Computed values

tetragonal Ni₃P was studied in r2SCAN, where its atomic volume equals 10.6 Å^3/atom. In experiments on Ni3P (I-4), the volume is 10.98 Å³/atom (diffraction).
Within r²SCAN+U, HfCr₂Sr₃O₉ (space group C2, monoclinic) is found to have an atomic volume of 12.0 Å^3/atom.